Calculated properties

* Ce2 Cu2 La1 Pd2 Si4 in Immm: DFT (r2SCAN) volume 19.5 Å³ per atom
* vanadium iron ruthenium germanide (VFeRuGe) in F-43m: DFT (r2SCAN) volume 12.9 Å³ per atom
* C22H12S2 in P1: r2SCAN+rVV10 volume 10.2 Å³ per atom [measured: volume = 10.47 Å³/atom (93 K, diffraction)]
* lanthanum gold antimonide (LaAuSb₂) in P4/nmm: r2SCAN+rVV10 volume 26.1 Å³ per atom [measured: volume = 25.66 Å³/atom (diffraction)]
* calcium palladium arsenide (CaPd₄As₂) in P4₂/mnm: DFT (r2SCAN) volume 17.3 Å³ per atom
* intermetallic Pt₅Au in P4/mmm: hybrid DFT (HSE06) volume 15.5 Å³ per atom
* yttrium gold oxide (Y₃AuO₆) in C2/m: DFT (r2SCAN) volume 14.3 Å³ per atom
* zinc cadmium copper oxide (ZnCdCu₄O₆) in Pmm2: DFT-PBEsol volume 10.9 Å³ per atom
* zinc palladium rhodium oxide (ZnPdRh₂O₆) in Cmmm: DFT (r2SCAN) volume 11.0 Å³ per atom
* intermetallic Mn₂PtCu in I-4m2: DFT (r2SCAN) volume 13.8 Å³ per atom
* IrO3 in R-3c: DFT (r2SCAN) volume 10.6 Å³ per atom
* intermetallic La₃RuAg in Pnma: DFT (r2SCAN) volume 29.7 Å³ per atom
* C1 Ge1 Ta3 in Cmcm: PET-OMAD-S (machine-learned potential) volume 14.4 Å³ per atom
* thallium silver magnesium sulfide (TlAgMg₂S₄) in I-42m: DFT (r2SCAN) volume 24.1 Å³ per atom
* Br2 Cl4 Cs2 Ru1 in I4/mmm: r2SCAN+rVV10 volume 30.2 Å³ per atom
* intermetallic Ba₂InGa in Amm2: DFT (r2SCAN) volume 37.7 Å³ per atom
* cesium metavanadate (CsVO₃) in Pbcm: revTPSS volume 20.2 Å³ per atom [measured: volume = 19.11 Å³/atom (diffraction)]